Calculated properties

| Compound | Symmetry | Theory | Remark | Result | experiment |
|---|---|---|---|---|---|
| Ca-Au-Zn compound CaAuZn11 | C2/m, No. 12 | DFT-r2SCAN | - | formation energy relative to the convex hull 52 meV atom⁻¹; cohesive energy E_c 1.85 eV atom⁻¹; density of states at the Fermi energy 0.34 per eV per atom; Sommerfeld constant without mass enhancement 10.3 mJ/(mol K²); calculated density 7.76 g/cm3; formation enthalpy with spin-orbit coupling -0.188 eV atom⁻¹ | - |
| NbO8P2Yb | C2/m, No. 12 | DFT-r2SCAN | - | formation energy relative to the convex hull 84 meV atom⁻¹; cohesive energy E_c 5.91 eV atom⁻¹; density of states at the Fermi energy 0.67 per eV per atom; Sommerfeld constant without mass enhancement 19.1 mJ/(mol K²); calculated density 4.93 g/cm3; formation enthalpy with spin-orbit coupling -2.752 eV atom⁻¹ | - |
| Ba2Pt4InSn | P-3m1 | DFT-r2SCAN | - | formation energy relative to the convex hull 60 meV atom⁻¹; cohesive energy E_c 4.85 eV atom⁻¹; density of states at the Fermi energy 0.41 per eV per atom; Sommerfeld constant without mass enhancement 7.68 mJ/(mol K²); calculated density 10.31 g/cm3; formation enthalpy with spin-orbit coupling -0.752 eV atom⁻¹ | - |
| CdMg2S3 | I-4m2 | PET-OMAD-S (machine-learned potential) | - | wavenumber of the lowest-lying optical phonon at the Brillouin zone centre (negative if imaginary) 66.17 1/cm; linear CTE α_avg (300 K) 5.043 ppm/K; Grüneisen constant γ at 300 K 0.542; constant-pressure heat capacity at 300 K 134.70 J/(mol K); third-law entropy at 298.15 K 178.26 J/(mol K) | - |
| CoCrP2 (cobalt chromium phosphide) | P2_1/m, No. 11 | PBEsol+DMFT | - | electronic specific heat coefficient 7.444 mJ/(mol K²) | - |
| Ca3MgO | Pm-3m | DFT-PBEsol | doubtful | linear CTE α_avg (300 K) 21.58 ppm/K; Grüneisen constant γ at 300 K 1.715; constant-pressure heat capacity at 300 K 123.10 J/(mol K) | - |
| Fe-Ni-Au compound FeNi6Au | P4/mmm, No. 123 | DFT-r2SCAN | - | formation energy relative to the convex hull 54 meV atom⁻¹; cohesive energy E_c 4.51 eV atom⁻¹; density of states at the Fermi energy 0.71 per eV per atom; Sommerfeld constant without mass enhancement 13.44 mJ/(mol K²); calculated density 10.86 g/cm3; formation enthalpy with spin-orbit coupling -0.022 eV atom⁻¹ | - |
| GaPSiSr2 | P2_1/m, No. 11 | r²SCAN+rVV10 | - | heat capacity C_v at 50 K 41.5 J/(mol K); heat capacity C_v at 100 K 80.0 J/(mol K); heat capacity C_v at 200 K 108.5 J/(mol K); heat capacity C_v at 298 K 116.5 J/(mol K); heat capacity C_v at 600 K 122.5 J/(mol K); heat capacity C_v at 1000 K 124.0 J/(mol K) | - |
| In2S3SeZn | P1, No. 1 | r²SCAN+rVV10 | - | phonon entropy at 50 K 33.6 J/(mol K); phonon entropy at 100 K 86.1 J/(mol K); phonon entropy at 200 K 172.9 J/(mol K); phonon entropy at 298 K 234.5 J/(mol K); phonon entropy at 600 K 351.4 J/(mol K); phonon entropy at 1000 K 439.6 J/(mol K) | - |
| Li2ZnGe | P63/mmc | DFT-r2SCAN | - | formation energy relative to the convex hull 0.0 meV atom⁻¹; cohesive energy E_c 2.51 eV atom⁻¹; density of states at the Fermi energy 0.08 per eV per atom; Sommerfeld constant without mass enhancement 0.72 mJ/(mol K²); calculated density 3.90 g/cm3 | Li2ZnGe (low-temperature β, Li2ZnSi type, P-3m1): density = 3.77 g/cm³ (X-ray density, X-ray diffraction) |
| L12 ScGa3 | Pm-3m | DFT-r2SCAN | - | superconducting gap Δ 0.35 meV; relative width of the superconducting gap distribution 14 %; London magnetic penetration depth 35 nm; coherence length in the superconducting state 320 nm; phonon-enhanced Sommerfeld coefficient 6.7 mJ/(K² mol of formula units); total DOS at the Fermi level (both spins) 0.45 per eV per atom | Sommerfeld coefficient = 7.04 mJ/(mol K²) (below 8 K, from the heat capacity, on a single crystal) |
| Sr-Ni-Au compound Sr3NiAu | C2/m, No. 12 | DFT-r2SCAN | - | formation energy relative to the convex hull 69 meV atom⁻¹; cohesive energy E_c 3.00 eV atom⁻¹; density of states at the Fermi energy 0.78 per eV per atom; Sommerfeld constant without mass enhancement 9.15 mJ/(mol K²); calculated density 4.95 g/cm3; formation enthalpy with spin-orbit coupling -0.308 eV atom⁻¹ | - |
| gold(I) phosphide (Au3P) | Pmmn, No. 59 | DFT-r2SCAN | - | formation energy relative to the convex hull 264 meV atom⁻¹; cohesive energy E_c 3.23 eV atom⁻¹; density of states at the Fermi energy 0.25 per eV per atom; Sommerfeld constant without mass enhancement 2.40 mJ/(mol K²); calculated density 13.99 g/cm3; formation enthalpy with spin-orbit coupling 0.183 eV atom⁻¹ | - |
| TbAgPb | P63mc | DFT-r2SCAN | 4f levels left out | formation energy relative to the convex hull 0.0 meV atom⁻¹; density of states at the Fermi energy 0.13 per eV per atom; Sommerfeld constant without mass enhancement 0.90 mJ/(mol K²); calculated density 10.58 g/cm3; formation enthalpy with spin-orbit coupling -0.537 eV atom⁻¹ | - |
| Ti-Ni-Pt compound TiNiPt3 | C2/m, No. 12 | DFT-r2SCAN | - | formation energy relative to the convex hull 74 meV atom⁻¹; cohesive energy E_c 5.94 eV atom⁻¹; density of states at the Fermi energy 0.75 per eV per atom; Sommerfeld constant without mass enhancement 8.80 mJ/(mol K²); calculated density 16.04 g/cm3; formation enthalpy with spin-orbit coupling -0.648 eV atom⁻¹ | - |
| NOS2Y3 | C2/m, No. 12 | DFT-r2SCAN | - | phonon entropy at 50 K 10.5 J/(mol K); phonon entropy at 100 K 43.4 J/(mol K); phonon entropy at 200 K 114.1 J/(mol K); phonon entropy at 298 K 169.4 J/(mol K); phonon entropy at 600 K 281.4 J/(mol K); phonon entropy at 1000 K 368.2 J/(mol K) | - |